Reported measurements

- Ag2O (cuprite, Pn-3m, Z = 2): unit cell volume (experimental) 103.2 Å³
- Be22Re (complex cubic, Fd-3m, Z = 8): unit cell volume (experimental) 1545 Å³
- Na3SbS3 (P213, 28 atoms per cell, single crystal, 123 K, single-crystal X-ray diffraction): unit cell volume (experimental) 645.4 Å³
- VPH6C2NO5 (P21/c, 64 atoms per cell, 293 K, diffraction): unit cell volume (experimental) 580.9 Å³
- U3Si (δ', Cu3Au type, Pm-3m, 4 atoms per cell, phase stable above 765 C): unit cell volume (experimental) 82.09 Å³
- NdOs4B4 (NdCo4B4 type, P42/n, 18 atoms per cell): unit cell volume (experimental) 228.7 Å³
- YbRhIn5 (P4/mmm, 7 atoms per cell, single crystal, single-crystal X-ray diffraction): unit cell volume (experimental) 157.9 Å³
- MgH20S2N2O14 (P21/c, 78 atoms per cell, diffraction): unit cell volume (experimental) 706.9 Å³
- TaC (halite type, Fm-3m, Z = 4): unit cell volume (experimental) 88.54 Å³
- Ga5Mn2 (κ, Hg5Mn2 type, P4/mbm, 14 atoms per cell): unit cell volume (experimental) 208.3 Å³
- KBS2 (R-3c, hexagonal axes, Z = 18): unit cell volume (experimental) 1757 Å³
- Rh2Al5 (D8_11, P63/mmc, Z = 4): unit cell volume (experimental) 423.7 Å³